Computed values

Within DFT-r2SCAN, ordered Ba₀.₇₅Sr₀.₁₈₇₅Ca₀.₀₆₂₅ [P4/mmm] is found to have a hydrostatic bulk modulus of 9.7 GPa.

La₃Bi₅O₁₂ [I4̄3m] was studied in DFT-r2SCAN, where its hydrostatic bulk modulus equals 55.6 GPa.

La₂SbN [Pnma] was studied in r2SCAN+rVV10, where its hydrostatic bulk modulus equals 37.3 GPa.

BiB3S6 [P1] was studied in DFT-r2SCAN, where its hydrostatic bulk modulus equals 45.3 GPa.

Within DFT-r2SCAN, SrHfS3 [R3c] is found to have a hydrostatic bulk modulus of 69.5 GPa.

Within DFT-r2SCAN, LuBiO4 [I41/a] is found to have a hydrostatic bulk modulus of 143 GPa.

Within r2SCAN+rVV10, 2H-niobium ditelluride is found to have a hydrostatic bulk modulus of 24.9 GPa.

Y4ZrSi3 [P-31m] was studied in DFT-r2SCAN, where its hydrostatic bulk modulus equals 82.8 GPa.

Zr5Au4Al [P4/mmm] was studied in DFT-r2SCAN, where its hydrostatic bulk modulus equals 114 GPa.

Within DFT-r2SCAN, BiZnF6 [P-31c] is found to have a hydrostatic bulk modulus of 22.9 GPa.

C₂H₃InO₅ [I4̄2d] was studied in r2SCAN+rVV10, where its hydrostatic bulk modulus equals 39.1 GPa.

In₂TiO₅ (indium titanate) [Cmcm] was studied in DFT-r2SCAN, where its hydrostatic bulk modulus equals 169 GPa.

Within r2SCAN+U, tetragonal SFMO [I4/m] is found to have a hydrostatic bulk modulus of 170 GPa.

Ag₃Mg₄Mo₆O₂₄ [P1̄] was studied in DFT-r2SCAN, where its hydrostatic bulk modulus equals 63.0 GPa.

Ba₄YNb₃O₁₂ [Im3̄m] was studied in DFT-r2SCAN, where its hydrostatic bulk modulus equals 153 GPa.

Within r2SCAN+rVV10, C₈H₁₆N₆S₂ [C2/c] is found to have a hydrostatic bulk modulus of 10.3 GPa.

When CdTe (F-43m) is measured, the bulk modulus is 42.4 GPa. CdTe [R-3m] was studied in r2SCAN+rVV10, where its hydrostatic bulk modulus equals 15.2 GPa.

Within r2SCAN+rVV10, Cu₂VS₄ [P4̄2m] is found to have a hydrostatic bulk modulus of 23.9 GPa.

Within DFT-r2SCAN, Bi₃MgZn₂O₈ [P1̄] is found to have a hydrostatic bulk modulus of 68.5 GPa.

ZnGaPS [R3m] was studied in DFT-r2SCAN, where its hydrostatic bulk modulus equals 82.1 GPa.

Within DFT-r2SCAN, La₂AgIn [P4/mmm] is found to have a hydrostatic bulk modulus of 50.9 GPa.

Within r2SCAN+rVV10, Mg₂CdBr₆·12H₂O [R3̄] is found to have a hydrostatic bulk modulus of 11.4 GPa.